crystal	symmetry	case	experiment	functional	atomic volume [Å3/atom]
pyrite-type RuSe2	-	-	volume 17.42 Å³/atom (diffraction)	PBE	18.0
Na3Bi4Te8	P-3m1	-	-	r2SCAN	33.5
Lu3Pd2RhSn3	P-62m	-	-	r2SCAN	20.5
LaInS3	Pnma	-	-	r²SCANh	22.1
AlBP2	P-4m2	-	-	PET-OMAD-S (machine-learned potential)	15.7
HfS6Zr2	P-3m1	-	-	PET-MAD-S 1.6 (machine-learned potential)	19.4
wurtzite MgSe	-	at 4.5 gigapascals	-	LDA	23.5
wurtzite TeZn	-	+2.4% uniaxial strain parallel to [0001]	unstrained TeZn (P63mc): volume 27.59 Å³/atom (diffraction)	LDA	27.7